{"compound": "As3 Ga4 P1", "space_group": "P-4m2", "system": "point defect Te_P, sublattice concentration 1/4", "method": "r2SCAN+D3(BJ)", "remark": "doubtful", "substitution energy [eV]": 1.45}
{"compound": "F1 O10 Rb2 Sc1 Si4", "space_group": "I4/m", "method": "r2SCAN", "static relative permittivity": 6.2}
{"compound": "glassy BNH (atomic ratio B:N:H = 45:45:10, 2.559 g/cc)", "method": "r2SCAN+rVV10", "remark": "a learned potential made the glass", "system pressure [GPa]": 4.9}
{"compound": "Mg1 O6 Pb2 Te1", "space_group": "R-3", "method": "r2SCAN", "average Bader volume per Pb atom [Å3]": 19.2, "average Bader volume per Mg atom [Å3]": 4.7, "average Bader volume per Te atom [Å3]": 8.1, "average Bader volume per O atom [Å3]": 12.8}
{"compound": "Zr-Mn-Ru compound Zr5Mn4Ru", "space_group": "P4/mmm", "method": "SevenNet-0 (machine-learned potential)", "volume [Å³ per atom]": 16.6}
{"compound": "cesium gallium iodide CsGaI4", "space_group": "I-4", "method": "r2SCAN+rVV10 shifted to the HSE06 gap", "direct absorption onset at α = 1 μm⁻¹ [eV]": 3.96, "calculated absorption onset energy minus bandgap [eV]": 0.34, "direct absorption onset at α = 10 μm⁻¹ [eV]": 4.03, "direct contribution to the absorption coefficient at 589 nm [per μm]": 0.00, "maximum theoretical PV efficiency for a 0.5-micrometer-thick absorber (direct absorption only) [%]": 0.0}
{"compound": "strontium copper indium sulfide SrCuInS3", "space_group": "P21/m", "system": "point defect F_S, Wyck. 2e, frac. coords 0.56 0.25 0.84, defect's lowest-energy growth limit", "method": "r2SCAN with HSE06 band edges", "charge-state +1 formation energy (E_F at the VB maximum) [eV]": 0.42, "charge-state -1 formation energy (E_F at the VB maximum) [eV]": 3.20, "charge-state -2 formation energy (E_F at the VB maximum) [eV]": 4.88, "charge-state -3 formation energy (E_F at the VB maximum) [eV]": 6.51}
{"compound": "Mn1 P1 Se3", "space_group": "C2/m", "method": "HSE06", "calculated smallest direct gap [eV]": 2.35, "observed": "Mn1 P1 Se3 (rhombohedral van der Waals layered, R-3): band gap = 2.27 eV (optical absorption)"}